VAlB4 in Immm
functional: r²SCAN
density of states at the Fermi level: 0.21 per eV per atom

Mo2Rh3Zn in P4/mmm
functional: r²SCAN
remark: metallic, and in good metals electrons carry most of the heat
Pugh's ductility index (B/G): 2.00
longitudinal elastic wave velocity (vl): 6.13 km s⁻¹
S-wave velocity VS: 3.36 km s⁻¹
mean sound velocity vm: 3.74 km s⁻¹
characteristic Debye temperature Θ: 461 K
minimal lattice thermal conductivity (k_min): 1.2 W/mK

C11b Cr2Al in I4/mmm
functional: LDA
heat of formation: -0.15 eV/atom
experiment: formation enthalpy -32.7 kJ/mol (C11)

RbEu(SeO4)2 in No. 12
functional: r²SCAN
energy above the hull (EAH): 0.0 meV per atom
cohesive energy Ec: 4.09 eV/atom
ρ: 3.89 g/cm3

iseite (Mn2Mo3O8)
functional: AM05
spin magnetic moment of Mn: 3.86 μ_B
spin magnetic moment of Mo: 0.01 μ_B
experiment: ordered moment 4.2 μB (for Mn, with the two Mn sites' moments constrained to be equal, at 2 K, by neutron diffraction, on a powder)

ordered Ti0.75Hf0.25Zn in No. 123
functional: r²SCAN
atomic volume: 15.8 Å³/atom

FeRh2Pd in No. 166
functional: r²SCAN
saturation magnetic polarisation Js: 0.90 T
spin polarization at the Fermi level: 20 %

Ti2RuZn in No. 123
functional: r²SCAN
unscreened intraband plasma energy: 3.29 eV
minimum Drude plasma frequency over polarization directions: 3.04 eV
lowest plasmon energy: 14.76 eV
solar absorptance at zero transmittance: 43 %
T_vis of a 10 nm film: 14 %
hyperbolic spectral bandwidth Δ(ħω): 0.00 eV

RbAgH2I4 in I222
functional: PBEsol
frequency of the lowest Γ-point optical mode (negative values denote imaginary frequencies): 17.97 cm-1
average ε∞: 4.230
long-wavelength index of refraction (isotropic average): 2.057

diamond cubic elemental silicon in No. 227, substitutional germanium impurity complexed with the fluorine interstitial
functional: HSE06
remark: shallow levels aren't counted
highest charge state in which the defect is stable: 1 e
lowest charge at which the defect is stable: -1 e

Ba4Zr3PbO12 in No. 229
functional: SevenNet-l3i5 (machine-learned potential)
longitudinal wave velocity of the polycrystalline aggregate: 6.204 km s⁻¹
isotropic aggregate VS: 3.512 km s⁻¹
elastic-constant Debye temperature TD: 465.4 K

LiZr2N3 in No. 63
functional: r²SCAN
lattice thermal conductivity along the a axis at 300 K from the Boltzmann transport equation with r2SCAN: 10.55 W/mK
κ_lat,b (300 K, BTE, r2SCAN): 10.12 W/mK
lattice thermal conductivity along the c axis at 300 K (BTE, r2SCAN): 21.26 W/mK
phonon mean free path at 50% cumulative lattice thermal conductivity at 300 K (BTE, r2SCAN): 77.3 nm
κL (avg., isotopically pure, 300 K, r2SCAN-BTE): 14.23 W/mK
4ph scattering rate Γ_4ph normalised by the total rate for heat-carrying modes at 300 K (BTE with r2SCAN force constants): 8.2 %

GdY7O12 in No. 24
functional: r²SCAN
remark: without LO-TO splitting
highest-frequency Γ mode without LO–TO splitting: 590 cm-1

CsMnMo2O8 in C2/m
functional: r2SCAN+U
m* of holes at 7° from the normal to (100): 12 m₀
b-axis hole mass mh,b: 39 m₀

Mg3Rh4Si in R-3m
functional: r²SCAN
heat of formation: -0.70 eV/atom

Ru2HfGe in No. 225
functional: r²SCAN
position of the reflectivity dip: 440 nm
R at the reflectance dip: 44 %

YAu4Si2 in No. 65
functional: r²SCAN
first-neighbor distance r(Si–Si): 2.32 Å
nearest-neighbour Au–Si distance: 2.47 Å
nearest-neighbour Y–Au distance: 3.19 Å

ZnY4Se7 in No. 8
functional: mBEEF
calculated energy gap: 1.23 eV

Ti3Ni3Rh in P63/m
functional: r²SCAN
density of states at the Fermi level: 0.76 per eV per atom

Sc2GeAs in No. 166
functional: r²SCAN
ρλ along the worst axis: 50.1 ×10⁻¹⁶ Ω m²

Tl3YSc2Se6 in C2/m
functional: r2SCAN+rVV10 shifted to the HSE06 gap
calculated blueshift of the absorption onset from the bandgap: 1.06 eV
direct absorption onset at α = 10 μm⁻¹: 2.96 eV
direct absorption coefficient at 589 nm: 0.18 per μm
photovoltaic efficiency limit of a 0.5 μm film from direct optical transitions: 8.1 %

SiO2 on a Si(111) substrate, slab 1 of 3
functional: r2SCAN+rVV10
remark: an idealized interface; not checked against measurements
inverse interface capacitance (electronic response only): 5.0 m²/F
EOT increase with ions held fixed: 1.7 Å

Pd8Pt2Cu in No. 12
functional: r²SCAN
density of states at the Fermi level: 1.40 per eV per atom

potassium chloropalladite in No. 123
functional: r2SCAN + spin-orbit coupling
undoped electrical conductivity over relaxation time along the a axis at 900 K: 0.00078 ×10¹⁸ per Ω m s
undoped conductivity σ along lattice vector c divided by scattering time τ at 900 K: 0.00036 ×10¹⁸ per Ω m s

VFeZn in P3m1
functional: r²SCAN
first-neighbor distance r(Fe–Fe): 2.51 Å
first-neighbor distance r(V–V): 2.51 Å
first-neighbor distance r(Zn–Zn): 2.51 Å

VMoSe4 in No. 187
functional: r2SCAN + spin-orbit coupling
magneto-crystalline anisotropy energy density K_MCA: -0.51 MJ/m³
magnetocrystalline anisotropy energy: -0.39 meV per magnetic atom
spin magnetisation: 0.09 T

BaAs2O6 in No. 193, calculated at 600 K
functional: r²SCAN
phonon thermal conductivity in the a direction inside one 100 nm grain: 6.2 W/mK
grain-interior phonon thermal conductivity parallel to b at 100 nm grain size: 6.2 W/mK
phonon thermal conductivity in the c direction inside one 100 nm grain: 2.4 W/mK

Ge5Te6 in No. 166
functional: r2SCAN+rVV10
square root of the per-axis mean-square displacement (MSD) of Ge at 298 K: 0.123 Å
square root of the per-axis mean-square displacement (MSD) of Te at 298 K: 0.104 Å

LaNi2 in No. 227, at the lattice parameters of LaRh2
functional: MACE-MPA-0 (machine-learned potential)
frequency of the lowest Γ-point optical mode (negative values denote imaginary frequencies): 60.73 cm-1

EuCrO4(OH) in No. 14
functional: HSE06
calculated energy gap: 3.17 eV

MnCo5Ge3 in P63/mcm
functional: r²SCAN
density of states at the Fermi level: 0.39 per eV per atom

β-Ca2SiO4 in P21/c, at 300 K
functional: r²SCAN
cutoff frequency for 50% of the phonon heat transport: 81 cm-1
cutoff frequency for 90% of the phonon heat transport: 256 cm-1